Laboratory data

Task: give the experimental result for CdSe (zincblende, F-43m, 8 atoms per cell, 300 K).
Answer: cell volume V 224.5 Å³, or 28.07 Å³ per atom

Q: What cell volume V has been measured for Na5Al3F14 (chiolite, P4/mnc, 44 atoms per cell, powder, 298 K, X-ray diffraction)?
A: 509.1 Å³, or 11.57 Å³ per atom.

Q: What cell volume V has been measured for Ba4B11O20F (Cmc21, 144 atoms per cell, 296 K, diffraction)?
A: 1734 Å³, or 12.04 Å³ per atom.

Q: What cell volume V has been measured for C10H8Br2CdN2 (C2/c, Z = 4, 294 K, diffraction)?
A: 1155 Å³, or 12.56 Å³ per atom.

Q: What cell volume V has been measured for Ni2Ta9S6 (P-62m, Z = 1, experimental cell quoted from Harbrecht and Franzen)?
A: 299.7 Å³, or 17.63 Å³ per atom.

Q: What cell volume V has been measured for H4BrN (P4/nmm, Z = 2, diffraction)?
A: 140.4 Å³, or 11.70 Å³ per atom.

Task: give the experimental result for LuNi4Au (MgSnCu4 type, F-43m, Z = 4, X-ray powder diffraction).
Answer: cell volume V 335.4 Å³, or 13.98 Å³ per atom

Q: What cell volume V has been measured for TbBRh3 (Pm-3m, 5 atoms per cell, diffraction)?
A: 72.77 Å³, or 14.55 Å³ per atom.

Task: give the experimental result for Au2Yb (CaC2 type, I4/mmm, 6 atoms per cell).
Answer: cell volume V 117 Å³, or 19.49 Å³ per atom

Task: give the experimental result for Sc5Re24 (I-43m, Z = 2, diffraction).
Answer: cell volume V 898.6 Å³, or 15.49 Å³ per atom

Task: give the experimental result for BaPt (P63/mmc, Z = 2, 293 K, diffraction).
Answer: cell volume V 120 Å³, or 30.01 Å³ per atom

Task: give the experimental result for AgGaSe2 (chalcopyrite, I-42d, 16 atoms per cell, 298 K).
Answer: cell volume V 389.1 Å³, or 24.32 Å³ per atom